With HSE06 with spin-orbit coupling, we obtain for PbBi2S4 in R-3m a calculated band gap of 0.7 eV.
With PBE, we obtain for AuCu3-type ScIn3 in Pm-3m (remark: doubtful) a mean Fermi velocity ⟨v_F⟩ of 6.103 10⁵ m/s.
Calculations on RbCaU2Se4 in R-3m with PBE yield a volume of 28 Å^3/atom.
Calculations on alpha-MoB2 in P6/mmm (8 GPa) with PBEsol yield a lowest q = 0 optical phonon frequency ν_opt (minus sign if imaginary) of 314.9 cm^-1.
Calculations on cubic ZnS (biaxial ε_∥ = +1.2%, (001) plane) with LDA yield a volume of 19 Å^3/atom. In experiments on unstrained ZnS (F-43m), the volume is 19.78 Å³/atom (diffraction).
With r²SCAN+rVV10, we obtain for BeNiS2 in P-4m2 a ρ_calc of 3.67 g cm⁻³, an E_compound − E_competing phases of 63 meV per atom and a cohesive energy E_c of 4.55 eV/atom.
Calculations on Cs2TlSb3O6 in C2 with HSE06 yield a calculated smallest valence-to-conduction band separation at the same k-point of 3.32 eV.
With r²SCAN+rVV10, we obtain for KAgMgTe2 in I-4m2 a lattice thermal conductivity along the least conductive direction at 300 K (BTE, r2SCAN) of 0.49 W/m-K, a coherence fraction κ_C/(κ_P + κ_C) at 300 K from r2SCAN BTE calculations of 10 %, a κ_L anisotropy (max/min) at 300 K from the r²SCAN phonon BTE of 1.73, a phonon MFP at 50% of cumulative κ_L at 300 K from the Boltzmann transport equation with r2SCAN of 8.7 nm, an isotopically pure average lattice thermal conductivity at 300 K (r2SCAN, BTE) of 0.74 W/m-K and a relative weight of four-phonon processes in the scattering of heat-conducting phonons at 300 K (r2SCAN Boltzmann transport) of 26 %.
Calculations on WReB in Fmmm with isotropic Eliashberg theory in PBEsol yield an isotropic Eliashberg T_c of 7.1 K.
Calculations on ferroelectric CsH2PO4 with r2SCAN yield an E_f of -2.0 eV/atom. Experimentally, CsH2PO4 (P21/m) has a formation enthalpy of -374 kcal/mol (298 K).
With PBE, we obtain for MgIrPdGa in F-43m an E_f of -0.6 eV/atom.
Calculations on cubic Li2S with r2SCAN yield a volume of 15 Å^3/atom. As measured, it has a volume of 15.62 Å³/atom (diffraction).
Calculations on Li3LuF6 in R3 with r2SCAN yield a magnetization M of 0.0 μ_B/atom.
With Boltzmann equation in r²SCAN, we obtain for Na2Ca5I12 in P-1 a coherence fraction κ_C/(κ_P + κ_C) at 300 K from r2SCAN BTE calculations of 26 %, a κ_l,avg at T = 300 K (r²SCAN) of 0.45 W/m-K, a κ_L anisotropy (max/min) at 300 K from the r²SCAN phonon BTE of 2.56, a lattice thermal conductivity along the least conductive direction at 300 K (BTE, r2SCAN) of 0.24 W/m-K and an average phonon linewidth-to-frequency ratio at 300 K from the Boltzmann transport equation with r2SCAN of 5.7 %.
With PBEsol, we obtain for HfNbC2 in P4/mmm a lowest q = 0 optical phonon frequency ν_opt (minus sign if imaginary) of 192.8 cm^-1, a phonon contribution to the basal-plane electrical resistivity at 300 K of 21.28 uOhm cm, a ρ_c (phonon-limited, 300 K) of 14.78 uOhm cm, an electron-phonon coupling parameter of 0.607 and an electron mean free path at 300 K of 5.965 nm.
Calculations on SmAg4In in F-43m with r2SCAN (remark: 4f moments left out) yield a magnetization M of 0.0 μ_B/atom.